## Ca₃WInAs₅ in Cm, No. 8
r2SCAN results
formation enthalpy: -0.76 eV atom⁻¹

## Gd₂Cu₂Cd (201) surface in P4/mbm, No. 127, terminated by Cu over Gd
r2SCAN results
WF: 3.37 eV

## MgZn₂Ga₈ in C2/m, No. 12
r2SCAN results
elastic constant C46: -1.4 GPa

## Rb6MgBr8 in Fm-3m, (100) surface
r2SCAN results
surface energy γ: 0.11 J m-2

## RbZnBe₃F₉ in P6̄c2, No. 188, V_F⁰ defect, 12l site at (0.08, 0.42, 0.12), under F-rich conditions
r2SCAN results
unrelaxed formation energy E_f: 6.89 eV
variation of the total magnetic moment: 1 μ_B

## La₆CoPtIn₂ in P1̄, No. 2
r2SCAN results
Co-site Vzz: -14.1 ×10²¹ V/m²
ηQ(Co): 0.17
Co NQCC (absolute value): 143 MHz
max. NQR freq. (Co): 30.6 MHz
In-site Vzz: -3.65 ×10²¹ V/m²
ηQ(In): 0.52

## Sr₄HfO₆ in R3̄c, No. 167
r2SCAN results
formation enthalpy: -3.22 eV atom⁻¹

## demicheleite-(Br) (BiSBr)
r²SCAN+rVV10 shifted to the HSE06 gap results
refractive index at 589 nm for light polarized along a: 2.88
refractive index along the b axis at 589 nm: 3.20
refractive index along the c axis at 589 nm: 3.08

## Al2GeO5 in Cmcm
r2SCAN results
energy separation between the two highest valence bands: 0.00 eV

## WAl₅ in R3̄c, No. 167
r2SCAN results
total DOS at the Fermi energy calculated with SOC: 0.23 per eV per atom
cohesive energy with SOC: 4.42 eV atom⁻¹

## Li₃Mn₂Cr₂O₈ in P1̄, No. 2
r²SCAN+U results
shortest Mn–O distance: 1.88 Å
shortest Cr–O distance: 1.99 Å
shortest Li–O distance: 2.02 Å

## Fe₂₁Al₂B₆ in Fm3̄m, No. 225
r2SCAN results
net magnetic moment μ: 1.72 μ_B/atom

## α-BeCl2 in Ibam, O on Cl's site
DD-RSH-CAM results
(+/0) charge transition level above the VBM: 2.48 eV
donor ionization energy (+/0): 7.66 eV
acceptor ionization energy (0/-): 4.11 eV
(0/-) charge transition level below the CBM: 6.03 eV

## SrPtAs in P6₃/mmc, No. 194
r2SCAN results
relative increase in electrical resistivity with temperature at 300 K: 0.34 % per K
electrical resistivity at 77 K: 10 micro-ohm cm
resistivity of a 8 nm nanowire along the most favorable of the three axes at 300 K: 41 micro-ohm cm
current-weighted MFP at 300 K: 3.2 nm
Drude relaxation time at 300 K: 4.4 fs
κel at 300 K from the Wiedemann–Franz relation: 15 W/(m·K)

## La₅AuAl₁₉ in I4mm, No. 107
r2SCAN results
imaginary dielectric function ε2 (interband only) at 3 eV: 19
imaginary dielectric function ε2 (interband only) at 5 eV: 7.1

## Ba₃Sn₂ in P4₃2₁2, No. 96
r2SCAN results
mean phonon frequency ⟨ω⟩ for Ba atoms: 70 cm-1
mean phonon frequency ⟨ω⟩ for Sn atoms: 87 cm-1

## FrRb₃Au₄ in R3̄m, No. 166
r2SCAN results
hole effective mass in the ab plane: 0.23 m_0
hole eff. mass (c direction): 0.22 m_0

## MnTi₃V₂(PO₄)₆ in R3, No. 146
r²SCAN+U shifted to the HSE06 gap results
calculated absorption threshold measured from the band-gap energy: 0.07 eV
energy at which direct absorption first reaches 10 per micrometre: 1.89 eV
direct contribution to the absorption coefficient at 589 nm: 1.4 per μm
limiting efficiency of a 0.5-micrometre-thick solar cell based on the direct absorption spectrum: 23.9 %

## Cu₃VSeS₃ in R3m, No. 160
r2SCAN results
Frohlich constant for electrons: 0.178
binding energy of the electron polaron: 7.3 meV
electron effective mass including polaronic renormalisation: 1.9 m_0
dimensionless Fröhlich hole–phonon coupling constant: 0.116
binding energy E_pol of a hole polaron: 4.8 meV
polaronic hole mass: 0.81 m_0

## LaAu₄Ga in Cmcm, No. 63
r2SCAN results
Ga NQCC (absolute value): 14.5 MHz
max. NQR freq. (Ga): 7.50 MHz

## La₂MgAu₄Ga₃ in P4̄m2, No. 115
r2SCAN results
ρλ along the worst axis: 27.7 ×10⁻¹⁶ Ω m²

## Ca₄MgIn₃ in R3̄m, No. 166
r2SCAN results
mean Bader atomic volume of calcium: 16.1 Å3
mean Bader atomic volume of magnesium: 28.4 Å3
mean Bader atomic volume of indium: 45.6 Å3

## SrCoF₆ in C2/m, No. 12
r²SCAN+U results
calculated minimum direct band gap: 2.06 eV

## La₂MgCo₂ in Cmmm, No. 65
r2SCAN results
net magnetic moment μ: 0.00 μ_B/atom

## Na₃U₂TiS₆ in C2/m, No. 12
HSE06 results
calculated bandgap energy: 0.57 eV

## D03 LaMg₃(100)/CsCl-type ThTe(100) interface, fit 4
r²SCAN+rVV10 results
ideal work of separation: 2.44 J m-2
minimum distance across the interface d_min: 3.37 Å
CPD: -0.492 eV

## Ca2AgIn3 in Pmm2
r2SCAN results
mean Bader atomic volume of calcium: 15.2 Å3
mean Bader atomic volume of silver: 28.5 Å3
mean Bader atomic volume of indium: 32.0 Å3

## Ti₄AlAsN₂ in P6̄m2, No. 187
r2SCAN results
imaginary dielectric function ε2 (interband only) at 0.5 eV: 59
imaginary dielectric function ε2 (interband only) at 0.75 eV: 46
imaginary dielectric function ε2 (interband only) at 1 eV: 40
imaginary dielectric function ε2 (interband only) at 1.25 eV: 29
imaginary dielectric function ε2 (interband only) at 1.5 eV: 25
imaginary dielectric function ε2 (interband only) at 2 eV: 22

## Rb3ThNp2S6 in C2/m
HSE06 results
calculated bandgap energy: 0.00 eV

## AgBeF3 in C2/c
r²SCAN shifted to the HSE06 gap results
energy at which direct absorption first reaches 1 per micrometre: 4.91 eV
calculated absorption threshold measured from the band-gap energy: 0.67 eV
energy at which direct absorption first reaches 10 per micrometre: 7.46 eV
direct contribution to the absorption coefficient at 589 nm: 0.00 per μm
limiting efficiency of a 0.5-micrometre-thick solar cell based on the direct absorption spectrum: 0.0 %

## Ba2MgBiAs in Cmc21, at 600 K
r²SCAN+rVV10 results
κL: 0.98 W/(m·K)
κ_lat without phonon-isotope scattering: 0.98 W/(m·K)
lattice thermal conductivity at a grain size of 100 nm: 0.78 W/(m·K)
phonon thermal diffusivity: 0.86 mm²/s
volumetric specific heat at constant volume: 1.14 MJ/(m³ K)
heat-capacity-weighted anharmonic phonon linewidth as a percentage of frequency: 3.4

## Li₃In₂ in R3̄m, No. 166, (0001) plane strained biaxially by +1%
r2SCAN results
unit cell dimension a: 4.776 Å
lattice constant c: 14.58 Å
crystallographic density Dx: 4.332 g/cm³
⟨dNN⟩: 2.850 Å
distance from lithium to the furthest atom in its first coordination sphere: 3.322 Å
experiment: unstrained Li3In2 (R-3m): a = 4.748, c = 14.74 Å (diffraction)